Formula & Symmetry & System & measured & Functional & Mean atomic volume [Å³ per atom] \\
\hline
L12 lanthanum tristannide & #221 & - & volume = 27.34 Å³/atom (diffraction) & LDA & 25.8 \\
Zr$_{2}$MoTc$_{3}$ & #166 & - & - & r2SCAN & 17.3 \\
PbCu2S2 & I4/mmm & - & - & HSEsol & 17.4 \\
antifluorite magnesium plumbide & - & - & volume = 26.38 Å³/atom (293 K, diffraction) & PBE & 27.7 \\
ZrWAlC & #186 & - & - & MACE-MPA-0 (machine-learned potential) & 14.9 \\
Rb$_{2}$Cu$_{3}$O$_{4}$ & #166 & - & - & r2SCAN & 16.6 \\
La$_{2}$Dy$_{4}$O$_{9}$ & #8 & - & - & r2SCAN & 14.8 \\
BiBr & P63/mmc & - & BiBr (C2/m): volume = 33.90 Å³/atom (diffraction) & r2SCAN+rVV10 & 52.8 \\
elpasolite K$_{2}$LiInF$_{6}$ & - & - & - & HSE06 & 14.2 \\
SrMg$_{2}$Sb$_{2}$ & #164 & - & volume = 29.96 Å³/atom (diffraction) & r2SCAN & 30.4 \\
BeCN2 & Cm & - & - & HSE06 & 10.9 \\
zinc-blende boron phosphide & #216 & +1% [111] uniaxial strain & unstrained BP (F-43m): volume = 11.77 Å³/atom (diffraction) & PBE+D3(BJ) & 11.5 \\
GeO2 & P-31m & - & GeO2 (P42/mnm): volume = 9.26 Å³/atom (diffraction) & rev-vdW-DF2 & 16.6 \\
ordered In$_{0.25}$Ga$_{0.5}$Al$_{0.25}$As & #115 & - & - & PET-OMAD-S (machine-learned potential) & 24.1 \\
YCuS$_{2}$ & #12 & - & YCuS2 (Pnma): volume = 21.06 Å³/atom (diffraction) & r2SCAN & 23.1 \\
WAlC$_{2}$ & #156 & - & - & WC & 12.5 \\